DFT results

KBr3 (space group Pnma)
functional: DD-r²SCANH with spin-orbit coupling
calculated band gap: 4.11 eV

PbSr (space group Cmcm)
functional: r²SCAN+rVV10, from the Fermi surface
directionally averaged Drude plasma energy: 2.91 eV

BiPtSrH (space group P3m1)
functional: PBE
average volume per atom: 22.4 Å3/atom

Bi3GaCs6 (space group P21/m)
functional: PET-OMAD, Reuss's bound at 300 K, on a structure that the potential relaxed and DFT didn't
MLIP-predicted bulk modulus (Reuss average) at room temperature: 7.9 GPa

SnCdCa (space group P-62m)
functional: r2SCAN
average volume per atom: 26.5 Å3/atom

Ba3MgS4 (space group Pm-3m)
functional: PBEsol
calculated band gap: 0.76 eV

rock-salt BaTe (space group Fm-3m), +0.75% uniaxial strain along [110]
functional: PBEsol
average volume per atom: 42.1 Å3/atom
experimental value: unstrained BaTe (Fm-3m): volume 42.62 Å³/atom (diffraction)

HoRhGa2 (space group Cmcm)
functional: PBE
average volume per atom: 18.2 Å3/atom